{"compound": "Ca₃TeSe₂", "space_group": "Immm", "method": "r2SCAN+rVV10", "energy of formation [eV/atom]": -2.17}
{"compound": "skutterudite Ru₄LaAs₁₂", "method": "r²SCAN", "energy of formation [eV/atom]": -0.56}
{"compound": "VGaO₂", "space_group": "R-3m", "method": "r²SCAN", "energy of formation [eV/atom]": -1.98}
{"compound": "brucite magnesium hydroxide", "space_group": "P-3m1", "lab value": "formation enthalpy = -924.3 kJ/mol (at 298 K)", "method": "LAK", "energy of formation [eV/atom]": -1.91}